| formula | space group | case | method | remark | highest Γ-point phonon frequency [cm⁻¹] | measured |
|---|---|---|---|---|---|---|
| ordered Hg0.75Zn0.25Se0.25Te0.75 | R3m, #160 | - | PET-OMAD-S (machine-learned potential) | without LO-TO splitting | 181 | - |
| ordered Ga0.5Al0.5As0.5P0.5 | R3m, #160 | - | r²SCAN | without LO-TO splitting | 427 | - |
| MgPd6In | P4/mmm | - | PET-OMAD-S (machine-learned potential) | without LO-TO splitting | 262 | - |
| CrPSeS3 | C2/m, #12 | - | r2SCAN+rVV10 | without LO-TO splitting | 599 | - |
| Ag2HfSe3 (silver hafnium selenide) | Imm2, #44 | - | MACE-MPA-0 (machine-learned potential) | without LO-TO splitting | 237 | - |
| ordered Ba0.25Sr0.75O | Pm-3m, #221 | under 4 GPa | r²SCAN | without LO-TO splitting | 317 | - |
| ZnO | F-43m | +2.25% shear strain between [001] and [110] | GGA-PBEsol | without LO-TO splitting | 386 | ZnO (P63mc): highest zone-centre phonon 552 cm⁻¹ (the silent B1 mode, at 10 K, by inelastic neutron scattering, on a single crystal) |
| Ti-Ni-Cu-Al compound TiNiCuAl | F-43m, #216 | ε_biax = +1% in the (001) plane | HSE06 | without LO-TO splitting | 316 | - |
| Ag3MnF7 (silver manganese fluoride) | Cm, #8 | - | r2SCAN+U | without LO-TO splitting | 537 | - |
| beta-InSe | P63/mmc | +1% uniaxial strain along [11-20], other dimensions held | LDA | without LO-TO splitting | 229 | unstrained InSe (P63/mmc): highest zone-centre phonon 226.7 cm⁻¹ (single crystal, Raman) |
| AlGa2N2As | P3m1, #156 | - | r²SCAN | without LO-TO splitting | 641 | - |
| L12 Ni3Ge | Pm-3m, #221 | - | GGA-PBEsol | without LO-TO splitting | 299 | - |
| ordered SnCd0.5Zn0.5Se2 | I-42m, #121 | - | PET-OMat-S (machine-learned potential) | without LO-TO splitting | 163 | - |
| Co-Cu-Al compound CoCu2Al4 | R-3m, #166 | - | SevenNet-0 (machine-learned potential) | without LO-TO splitting | 372 | - |
| V-Pd compound VPd2 | Immm, #71 | -1.6% strain applied along the [001] axis | PET-MAD-S 1.6 (machine-learned potential) | without LO-TO splitting | 232 | - |
| W3SiGe5 | C2 | +1.8% shear strain between [001] and [010] | GGA-PBEsol | without LO-TO splitting | 353 | - |
| Sr-Pd-Pt-Pb compound Sr2PdPtPb6 | Amm2, #38 | cell parameters taken from Sr2PdPtSn6 | PET-OMAD-S (machine-learned potential) | without LO-TO splitting | 215 | - |
| CaGeO3 | I41/a | - | r2SCANh | without LO-TO splitting | 838 | - |
| ordered In0.5Ga0.5S0.5Te0.5 | R3m, #160 | - | rev-vdW-DF2 | without LO-TO splitting | 260 | - |
| AuCd-type PtNb | - | - | GGA-PBEsol | without LO-TO splitting | 214 | - |
| Sc-Pd-Ni-Cu compound Sc4PdNi2Cu | R-3m, #166 | - | r²SCAN | without LO-TO splitting | 259 | - |
| CsHF | C2/m, #12 | +0.75% strain applied along the [100] axis | r²SCAN | without LO-TO splitting | 4234 | - |
| Zr2S (zirconium sulfide) | P-3m1, #164 | - | r²SCAN | without LO-TO splitting | 357 | - |
| GaCl2I | C2/m, #12 | under 4.5 GPa | HSE06+D3 | without LO-TO splitting | 431 | - |
| CsO2 | C2/m | - | r²SCAN | has imaginary modes; without LO-TO splitting | 1211 | CsO2 (I4/mmm): highest zone-centre phonon 1136 cm⁻¹ (single crystal, Raman) |
| AgCu4F7 (silver copper fluoride) | Imm2, #44 | - | r²SCAN | without LO-TO splitting | 550 | - |
| Mn-Fe-Ni compound Mn3Fe2Ni | P3m1, #156 | - | GGA-PBEsol | without LO-TO splitting | 292 | - |
| AlBN2 | R3m, #160 | under 6 GPa | GGA-PBEsol | without LO-TO splitting | 1044 | - |
| YScAl2N4 | P4mm | - | HSE06 | without LO-TO splitting | 841 | - |
| LuBiO4 (lutetium bismuth oxide) | C2/c, #15 | - | r²SCAN | without LO-TO splitting | 642 | - |
| V-Cu-Ga compound V2CuGa | P4/mmm, #123 | - | HISS | without LO-TO splitting | 320 | - |
| cubic NiGdSb | - | - | r²SCAN | without LO-TO splitting | 165 | - |